Calculated properties

compound & symmetry & method & result & measured \\
\hline
famatinite-type Cu3AsSe4 & - & r²SCAN+rVV10 & shear elastic modulus 26 GPa; Young's modulus 70 GPa & shear modulus = 25.2 GPa (298 K, ultrasound), Young's modulus = 70 GPa (298 K) \\
Ta3NbOs4Ga2 & #166 & r²SCAN & shear elastic modulus 120 GPa; Young's modulus 312 GPa & - \\
Gd2MgPd2 & P4/mbm & GGA-PBE & shear elastic modulus 24.6 GPa; Young's modulus 66 GPa & - \\
LaIr3PtBe4 & #107 & r²SCAN & shear elastic modulus 58 GPa; Young's modulus 156 GPa & - \\
EuZn2Si2 & #139 & r²SCAN & shear elastic modulus 47 GPa & - \\
V6GaSi & #200 & r²SCAN & shear elastic modulus 76.1 GPa; Young's modulus 202 GPa & - \\
hexagonal tantalum diboride & - & r²SCAN & shear elastic modulus 206 GPa; Young's modulus 507 GPa & shear modulus = 228 GPa (powder), Young's modulus = 550 GPa \\
Cu2CdSiS4 & Pmn21 & r²SCAN & shear elastic modulus 31 GPa; Young's modulus 82 GPa & - \\